When free carriers (electrons) in InLaBa$_2$O$_5$ in No. 36 is calculated with r2SCAN + SOC, the Seebeck coefficient α for a doping density of 1e+18/cm³ at 600 K is -478 μV/K, the Seebeck coefficient α for a doping density of 1e+19/cm³ at 600 K is -283 μV/K and the Seebeck coefficient α for a doping density of 1e+20/cm³ at 600 K is -115 μV/K.

We ran r2SCAN on ZnAg$_8$Ca$_3$ in No. 160 and found that its perceptual lightness L* is 88, its CIELAB a* is 1, its b* coordinate in CIELAB colour space is 9 and its C* (CIELAB color) is 9.

We ran r2SCAN with HSE06 band edges on a Se-on-P substitution in 2-MnP$_4$ (Wyckoff position 2i (0.3, 0.65, 0.42)) (remark: further charges may be stable) and found that its zero-phonon transition energy for hole capture by the q = 0 defect is 1.11 eV, its reorganization energy for hole capture by the q = 0 defect is 0.31 eV, its avg. phonon energy (h⁺ capture at q = 0) is 39 meV, its lower bound to the Huang-Rhys S factor for hole capture at a centre in charge state 0 is 7.8, its classical barrier for nonradiative hole capture in charge state 0 is 0.53 eV and its luminescence band maximum for radiative capture of a hole by the defect with charge 0 is 0.81 eV.

We ran r2SCAN on Ac$_3$I$_2$O$_{10}$ in No. 139 and found that its net spin moment with SOC is 0.84 μB per formula unit.

We ran G0W0@r2SCAN on BiCaLi in No. 62 and found that its hole complexity factor (G0W0) is 1.0, its m$_h$* (G0W0, lightest direction) is 0.11 m_0, its G0W0 hole effective mass along the heaviest direction is 0.46 m_0, its assured hole complexity factor (G0W0) is 1.0 and its assured hole density-of-states effective mass (G0W0) is 0.20 m_0.

We ran PBEsol on SnLaAl in No. 129 and found that its ν$_H$ is 0.360, its longitudinal sound speed in the polycrystalline material is 3.757 km s⁻¹, its transverse sound velocity v$_t$ of the polycrystalline aggregate is 1.759 km s⁻¹ and its Debye temperature (elastic) is 199.1 K.

We ran r2SCAN+U shifted to the HSE06 gap on MnTiGeO6 in P42nm and found that its refractive index extrapolated to infinite wavelength is 2.39, its ion-clamped dielectric constant is 5.73, its RI at 589 nm is 2.52, its static electronic birefringence is 0.157, its birefringence (λ = 589 nm) is 0.162 and its threshold energy for direct absorption of 1 per micrometer is 3.09 eV.

When chalcopyrite ZnSnP2 in I-42d is calculated with WC, the calculated widest gap in the density of states around E$_F$ is 0.776 eV and the calculated energy separation between the highest filled and lowest empty states is 0.776 eV. Measurements on ZnSnP2 (I-42d) find a band gap of 1.69 eV (295 K, band-to-band photoluminescence).

When NiLaO$_6$Br in No. 149 (↑↑↓ spin order) is calculated with PBEsol (remark: doubtful: the gap is so narrow that the bands may be crossed or inverted), the calculated band gap is 0.1 eV.

When VCaRbS$_4$ in No. 11 is calculated with r2SCAN+rVV10, the d$_{NN}$(V–S) is 2.12 Å, the d$_{NN}$(Ca–S) is 2.84 Å and the d$_{NN}$(Rb–S) is 3.29 Å.

We ran r2SCAN on TiCrAgS$_4$ in No. 10 and found that its site-averaged Cr spin moment (incl. induced contributions) is 3 μB.

When holes in hexagonal Li$_3$P is calculated with r2SCAN + SOC (remark: The undoped crystal's own electrons and holes change the coefficient by 10 μV/K or more up to 10¹⁸ per cm³ at 900 K, and the second set's often at heavier doping and lower temperature too. Those values hang on the gap, and on giving electrons and holes the same relaxation time. r2SCAN usually makes a gap too narrow. HSE06 gives these bands a gap of 1.28 eV), the Seebeck coefficient α for a doping density of 1e+18/cm³ at 900 K is 658 μV/K, the Seebeck coefficient α for a doping density of 1e+19/cm³ at 900 K is 516 μV/K, the Seebeck coefficient α for a doping density of 1e+20/cm³ at 900 K is 320 μV/K and the Seebeck coefficient α for a doping density of 1e+21/cm³ at 900 K is 138 μV/K.

When IrTiF$_5$ in No. 148 is calculated with r2SCAN+U, the V/N is 15 Å^3/atom.

We ran WC on TiNi2 in Fd-3m and found that its D(E) averaged from about 0.2 eV below to about 0.2 eV above E$_F$ is 1.337 states/eV per atom.

We ran r2SCAN on WCaSr$_2$O$_6$ in No. 59 and found that its hydrostatic bulk modulus is 98.2 GPa.

When InPd$_4$Hf$_3$ in No. 123 is calculated with r2SCAN, the imaginary dielectric function ε$_2$ (interband only) at 3 eV is 8.7 and the imaginary dielectric function ε$_2$ (interband only) at 5 eV is 12.

We ran r2SCAN with HSE06 band edges on H at an interstitial site in GaCdON in No. 29 (Δμ at the growth limit of lowest defect ΔH$_f$) and found that its formation energy (E$_F$ = E$_g$/2) is 0.22 eV.

When CoI$_2$O$_6$ in No. 4 is calculated with r2SCAN and HSE06 (remark: signs depend on the cell's orientation), the piezoelectric stress coefficient e$_{34}$ is -0.82 C/m² and the piezoelectric stress coefficient e$_{36}$ is 0.07 C/m².

We ran PET-OMat-S (machine-learned potential) on Be$_2$GeSiAs$_4$ in No. 82 and found that its lowest ω$_{opt}$(Γ) (< 0 if imaginary) is 110.4 cm-1.

We ran r2SCAN on AgZn3Al in Cm and found that its imaginary dielectric function ε$_2$ (interband only) at 0.5 eV is 144, its imaginary dielectric function ε$_2$ (interband only) at 0.75 eV is 98, its imaginary dielectric function ε$_2$ (interband only) at 1 eV is 71, its imaginary dielectric function ε$_2$ (interband only) at 1.25 eV is 46, its imaginary dielectric function ε$_2$ (interband only) at 1.5 eV is 31 and its imaginary dielectric function ε$_2$ (interband only) at 2 eV is 21.

We ran SCAN on Mo substituting for Sn in L12 Pd3Sn in Pm-3m (1 in 8) (remark: doubtful: it includes the strain energy of another functional's geometry) and found that its ΔE$_{sub}$ is 2.2 eV.

When Li2PbSnS2Se2 in P2 (-1.5% biaxial strain in the (001) plane) is calculated with HSE06, the longest S–neighbour distance in the first coordination sphere is 2.439 Å and the ε$_⊥$ (normal to the (001) plane) is 1.855 %.

We ran PBEsol on InFrO$_2$ in No. 122 and found that its Debye temperature (elastic) is 184.3 K.

When Sn$_4$GaCu$_3$La$_2$ in No. 115 is calculated with r2SCAN, the average Bader volume of La is 23.9 Å^3, the average Bader volume of Cu is 17.2 Å^3, the average Bader volume of Ga is 19.4 Å^3 and the average Bader volume of Sn is 25.6 Å^3.

We ran r2SCAN on Ga$_3$Pt$_2$ in No. 164 and found that its incompressibility is 152 GPa.

When LiCeGe2 in Pnma is calculated with r2SCAN, the unscreened Drude plasma energy is 1.76 eV, the lowest principal unscreened plasma frequency is 1.36 eV, the position of the lowest plasmon resonance is 14.46 eV, the solar absorptance α$_s$ (opaque) is 54 %, the luminous transmittance T$_{lum}$ for a 10 nm thin film is 25 % and the spectral extent of optical hyperbolicity is 0.00 eV.

We ran r2SCAN on Ni2Si in Pmmn and found that its ħω_p,a is 4.5 eV, its plasma energy ħω_p in the b direction is 5.2 eV and its plasma frequency ω$_p$ along c is 2.9 eV. When Ni2Si (Pnma) is measured, the plasma energy is 2.4 eV (optical).

When Pt$_2$IrBa$_8$ in No. 12 is calculated with r2SCAN, the C$_{46}$ is 0.9 GPa.

We ran r2SCAN on CuY$_2$Ge$_4$ in No. 38 and found that its spectral extent of optical hyperbolicity is 0.00 eV and its average interband ε₂ between 800 and 2500 nm is 33.

We ran r2SCAN+rVV10 on tetragonal SnO$_2$ (100) covered by cubic LiBr (100), coincidence cell 2 and found that its ideal work of separation is 0.427 J m⁻², its minimum interfacial distance is 1.83 Å and its interface dipole (ID) is -0.431 eV.

We ran r2SCAN + SOC on MnBiS$_2$Br in No. 12 and found that its MAE/V is 0.42 MJ/m³ and its magnetic anisotropy ΔE is 0.31 meV per magnetic atom.

When MnSe$_2$O$_8$ in No. 12 is calculated with r2SCAN+rVV10, the E$_{hull}$ is 172 meV/atom, the cohesive energy E$_c$ is 3.74 eV/atom and the mass per unit volume is 3.84 g/cm³.